Calculated properties

We ran HSE on Sn2Ba3S7 (P2_1/c) and found that its computed bandgap is 3.3 eV.
We ran r²SCAN on InPtPdY (P6_3mc) and found that its computed bandgap is 0.0 eV.
When LuFeO3 (P63cm) is calculated with HSE, the computed bandgap is 3.0 eV. As measured, LuFeO3 (hexagonal, P63cm) has a band gap of 2.0 eV (film, optical transmittance).
We ran HSE06+D3 on Bi3ScSb2Te9 (P3m1) and found that its computed bandgap is 0.7 eV.
When Bi2Au5F21 (P-1) is calculated with r²SCAN, the computed bandgap is 2.1 eV.
We ran r2SCAN+rVV10 on C4H8Cl2O (C2/c) and found that its computed bandgap is 4.1 eV.
When MnMgRb2F6 (P4/mmm) (+1.5% biaxial strain in the (001) plane, other dimensions held) is calculated with HSE (remark: not the ground state), the computed bandgap is 5.1 eV.
We ran HSE on RbPbMnCl5 (C2/c) and found that its computed bandgap is 4.6 eV.
We ran TASK on CsBH2F2 (P-4m2) (Pmm2 order with 67% unlike pairs) and found that its computed bandgap is 7.6 eV.
When Au4Ag3Cu2 (C2/m) is calculated with r²SCAN, the computed bandgap is 0.0 eV.
When Sn3Ga7 (C2/m) is calculated with BEEF-vdW, the computed bandgap is 0.0 eV.
When VZn2BiO6 (Pnma) is calculated with DD-RSH-CAM with spin-orbit coupling, the computed bandgap is 5.2 eV. Measurements on VZn2BiO6 (P-1) find a band gap of 2.4 eV (powder, diffuse reflectance).